Computed values

| Compound | Space group | System | Functional | Remark | Calculated VBM–CBM gap [eV] | experiment |
|---|---|---|---|---|---|---|
| MnSc2S2Se2 | P1 | - | GW (G0W0 from HSE06) | - | 3.58 | - |
| Mg4P2O | I4/mmm | - | HSE06 | - | 2.24 | - |
| RaEuZr2O6 | P4/mmm | - | HSE06 | - | 2.34 | - |
| RbFe(SeO4)2 | P321 | - | r2SCAN+U | - | 2.46 | - |
| ZrSe2.25Te0.75 | P2_1/m | random solid solution | HSE06 | - | 0.65 | - |
| Ti4IrRh(101) | P4/mmm | 8.7 Å film | r2SCAN+SOC | - | 0.00 | - |
| CaRh3O6 | P21/m | - | HSE06 | - | 1.31 | - |
| CoRhF6(11-20) | R-3 | 5.0 Å film | r2SCAN+rVV10 | - | 0.45 | - |
| ScInTeSe | R3m | - | HSE06 | - | 0.28 | - |
| V2Al5Zn | Cmmm | - | BLYP | - | 0.00 | - |
| hexagonal LiO | P63/mmc | +1.6% biaxial strain in the (0001) plane | LDA | - | 2.09 | unstrained LiO (P63/mmc): optical gap = 3.0 eV (powder, 295 K, UV/Vis diffuse reflectance) |
| Mn3Fe3Co2 | P2_1/m | 2 + 2 superlattice | PBEsol | - | 0.00 | - |
| YFeAl | Amm2 | - | r2SCAN | - | 0.00 | - |
| BaAu4Sb | F-43m | - | HSE06 | - | 0.00 | - |
| rock-salt ZrN | Fm-3m | - | HSE03 | - | 0.00 | band gap = 0 eV (a metal, no gap) |
| TiMn2P12 | C2/c | - | HSE06 | - | 0.54 | - |
| B34O9S28 | P1 | - | HSE06 | - | 3.33 | - |
| Sm6TcO12 | R-3 | - | HSE06 | 4f levels left out | 1.62 | - |
| CsSbP2O7 | C2 | - | HSE06 | - | 5.81 | - |
| pseudocubic Si3P4 | P-43m | +1.5% biaxial strain in the (110) plane | r2SCAN | - | 0.57 | - |
| Fe3Ni3B2 | P21 | - | HSE06 | - | 0.00 | - |
| LiSbS2 | Pnma | at 3 GPa | GW (G0W0 from PBEsol) | - | 2.52 | - |
| Hf3NbC4 | P4/mmm | on the lattice of Hf3ZrC4 | PBEsol | - | 0.00 | - |
| CrZn12 | I4/mmm | - | r2SCAN | - | 0.00 | - |
| AuNpN | P4/nmm | - | HSE06 | - | 0.00 | - |
| SrY2ZnO5 | P4/ncc | - | r2SCAN+rVV10 | - | 3.98 | - |
| K2Np2O7 | Imma | - | HSE06 | - | 3.48 | - |
| TiGeSe | P4/nmm | +1% uniaxial strain along [100], other dimensions held | HSE06 | - | 0.00 | - |
| β-GaSe | - | +2% biaxial strain in the (10-10) plane, other dimensions held | r2SCAN | - | 1.44 | unstrained GaSe (P63/mmc): band gap = 2.0 eV |
| ScCu2Zn2Ga2 | C2/m | - | r2SCAN | - | 0.00 | - |
| Sr2Ni2Ru2Si3Ge | C2 | +1.5% biaxial strain in the (001) plane | HSE06 | - | 0.00 | - |
| BeZnTeS | Cm | - | r2SCAN | - | 2.13 | - |